First-principles data

Formula & Symmetry & System & Theory & Remark & Result & lab value \\
\hline
Co$_{2}$TiSi$_{2}$ & I4/mmm, tetragonal & - & r2SCAN+SOC & - & electronic density of states near the Fermi level (within about 0.2 eV) 0.486 states/eV per atom & - \\
dimagnesium germanide & P$\bar{6}$2m, hexagonal & - & r²SCAN & - & unscreened plasma frequency 3.23 eV; RMS Fermi velocity 7.53 ×10⁵ m/s; figure of merit ρ$_{0λ}$ 37.4 ×10⁻¹⁶ Ω m²; smallest principal plasma frequency 2.42 eV; ħω_p (max) 4.43 eV; ρ$_{0λ}$ along the best axis 21.1 ×10⁻¹⁶ Ω m² & - \\
Mn(O$_{2}$)$_{2}$ & P2/m, monoclinic & - & HSE06 & - & computed VBM–CBM gap 0.00 eV & - \\
MgZn$_{2}$Ga$_{3}$ & Cmmm, orthorhombic & - & r²SCAN & - & stiffness coefficient c$_{11}$ 103 GPa; stiffness coefficient c$_{12}$ 45.6 GPa; stiffness coefficient c$_{13}$ 45.9 GPa; stiffness coefficient c$_{22}$ 108 GPa; stiffness coefficient c$_{23}$ 43.5 GPa; stiffness coefficient c$_{33}$ 123 GPa & - \\
HoAu & Cmcm & - & r²SCAN & - & density of states at the Fermi level with spin-orbit coupling 0.63 per eV per atom & - \\
SrAl$_{2}$Sb$_{2}$ & R$\bar{3}$m, rhombohedral & - & r2SCAN with spin–orbit coupling & The undoped crystal's own electrons and holes change the coefficient by 10 μV/K or more up to 10¹⁸ per cm³ at 300 K, up to 10¹⁹ at 600 K and up to 10¹⁹ at 900 K, and the second set's often at heavier doping and lower temperature too. Those values, of which some even have their sign reversed, hang on the gap, and on giving electrons and holes the same relaxation time. r2SCAN usually makes a gap too narrow. HSE06 gives these bands a gap of 0.29 eV & Seebeck coefficient at zero doping and 300 K with 1/τ(E) ∝ DOS(E) 191 uV/K; Seebeck coefficient at zero doping and 600 K with 1/τ(E) ∝ DOS(E) 119 uV/K; Seebeck coefficient at zero doping and 900 K with 1/τ(E) ∝ DOS(E) 92 uV/K & - \\
gallium(III) fluoride & Pnma, orthorhombic & - & r²SCAN & - & mean Bader charge on gallium atoms 2.25 e; mean Bader charge on fluorine atoms -0.75 e & - \\
Na2BeS2 & Ibam & - & r²SCAN & - & energy above the convex hull 0.0 meV/atom; E$_{coh}$ per atom 3.66 eV per atom; density 2.16 g cm⁻³ & - \\
LaIrSb & Pnma & - & r²SCAN & - & real permittivity ε′ at 633 nm 4.0; absorptive part ε$_{2}$ of the complex permittivity for 633 nm light 12 & - \\
YbAs2O6 & P-31m & - & r²SCAN & - & minimum As–O interatomic distance 1.86 Å; minimum Yb–O interatomic distance 2.36 Å & - \\
MgCdBr$_{4}$ & R$\bar{3}$m, rhombohedral & - & a hybrid's calculation of manganese's light (HSE06 ΔSCF on r2SCAN+U's structure, scaled to measurement) & - & Mn²⁺ emission energy 2.014 eV & - \\
LiPm$_{2}$IrO$_{6}$ & P2$_{1}$/c, monoclinic & - & r2SCAN shifted to the HSE06 gap & 4f levels left out & computed absorption onset relative to the band gap 0.07 eV; direct absorption edge (α = 10 μm⁻¹) 1.67 eV; direct absorption coefficient at 589 nm 17 per μm; limiting efficiency of a 0.5-micrometre-thick solar cell based on the direct absorption spectrum 27.2 % & - \\
BaIn$_{2}$ZrF$_{8}$ & P2/m, monoclinic & - & r2SCAN shifted to the HSE06 gap & - & direct absorption edge (α = 1 μm⁻¹) 3.82 eV; computed absorption onset relative to the band gap 0.75 eV; direct absorption edge (α = 10 μm⁻¹) 4.01 eV; direct absorption coefficient at 589 nm 0.00 per μm; limiting efficiency of a 0.5-micrometre-thick solar cell based on the direct absorption spectrum 0.5 % & - \\
SrCuMg$_{30}$O$_{32}$ & P4/mmm, tetragonal & - & r²SCAN & - & stiffness coefficient c$_{11}$ 276 GPa; stiffness coefficient c$_{12}$ 108 GPa; stiffness coefficient c$_{13}$ 94.6 GPa; stiffness coefficient c$_{33}$ 312 GPa; stiffness coefficient c$_{44}$ 143 GPa; stiffness coefficient c$_{66}$ 138 GPa & - \\
Ag$_{6}$TaNbS$_{8}$ & P$\bar{4}$m2, tetragonal & - & PBEsol & - & m$_{h}$* (harmonic average over directions) 0.711 m0 & - \\
Pd$_{8}$AgSi$_{2}$ & Immm, orthorhombic & - & r²SCAN & - & mean Bader charge on palladium atoms -0.21 e; mean Bader charge on silver atoms 0.11 e; mean Bader charge on silicon atoms 0.79 e & - \\
LiGe$_{3}$P$_{3}$ & P4/m, tetragonal & - & r2SCAN+rVV10 & - & density 3.32 g cm⁻³; energy relative to competing phases 55 meV/atom; E$_{coh}$ per atom 3.65 eV per atom & - \\
CdAlSbS (11$\bar{2}$0) & R3m, rhombohedral & 10.6 Å thick film & HISS & doubtful: it includes the strain energy of another functional's geometry & surface energy γ 0.50 J/m² & - \\
La6SnGe2 & Immm & - & r²SCAN & - & computed VBM–CBM gap 0.00 eV & - \\
Sc2GeTe & P63/mmc & +3.6% uniaxial strain along [11-20] & r²SCAN & - & mean transverse strain ε$_{trans}$ -0.917 % & - \\
Zr$_{3}$TiSb$_{4}$ & R3, rhombohedral & - & r²SCAN & - & bulk elastic modulus 109 GPa & - \\
Ti$_{3}$N$_{2}$O & C2/m, monoclinic & - & TM & doubtful: it includes the strain energy of another functional's geometry & formation energy from the elements -2.11 eV per atom & - \\
KLu5Se8 & C2/m & - & r2SCAN with spin–orbit coupling & - & spin-orbit splitting energy Δ$_{0}$ of the valence band 0.40 eV; hole-band spin splitting 0.00 meV; coefficient α of the SOC-induced valence-band spin splitting 0.00 eV Å; spin-splitting energy ΔE (CB) 0.00 meV; conduction-band spin-splitting coefficient α 0.00 eV Å & - \\
Ga4Te3Se3 & P1 & at 6 GPa & HSE06 & - & volume 25.0 A^3/atom & - \\
V3Mn3Si2 & R32 & (10-10) surface & r²SCAN & - & surface energy γ 2.18 J/m² & - \\
CaAuGaO4 & Pnna & - & r²SCAN & - & net spin moment 0.00 μ_B/atom & - \\
Ni$_{6}$GaGe & P4/mmm, tetragonal & - & r²SCAN & - & absolute value of eQV_zz/h at the germanium nucleus 0.487 MHz; highest-frequency Ge NQR line 0.081 MHz & - \\
zinc-blende indium monophosphide & F$\bar{4}$3m, cubic & - & HSE06 & - & κ$_{ph}$(300 K) along a from HSE06 Boltzmann transport calculations 81.54 W m⁻¹ K⁻¹; lattice thermal conductivity κ$_{b}$ at room temperature from HSE06 BTE calculations 81.54 W m⁻¹ K⁻¹; lattice thermal cond. κ$_{latt}$ ∥ c (T = 300 K, HSE06, Boltzmann eq.) 81.54 W m⁻¹ K⁻¹; Λ$_{50}$ at room temperature (phonon BTE, HSE06) 798.3 nm; average isotopically pure lattice thermal conductivity at room temperature (BTE, HSE06) 82.32 W m⁻¹ K⁻¹; 4ph share of the total scattering rate of heat-carrying phonons at room temperature (HSE06 phonon BTE) 30.9 % & thermal conductivity 68 W/(m K) (zincblende, 298 K) \\
RhPt$_{3}$ & Pm$\bar{3}$m, cubic & - & vdW-DF-cx & - & electronic density of states near the Fermi level (within about 0.2 eV) 1.791 states/eV per atom; Fermi-surface average of v$_{F}$ 3.505 10⁵ m/s & - \\
Sr$_{4}$Ru$_{4}$O$_{11}$ & P1, triclinic & temp. 300 K & r²SCAN & - & median phonon MFP for thermal transport 2.4 nm; median group speed of heat-conducting phonon modes 2.5 km/s; τ$_{median}$ of heat-conducting phonons 1.4 ps & - \\
C9H13CuN4S4 & P-1 & - & r2SCAN+rVV10 & - & energy above the convex hull 241 meV/atom; E$_{coh}$ per atom 4.37 eV per atom; density 1.83 g cm⁻³ & - \\
LaMn$_{2}$Si & R3m, rhombohedral & - & r²SCAN & - & Curie–Weiss temperature -2290 K & - \\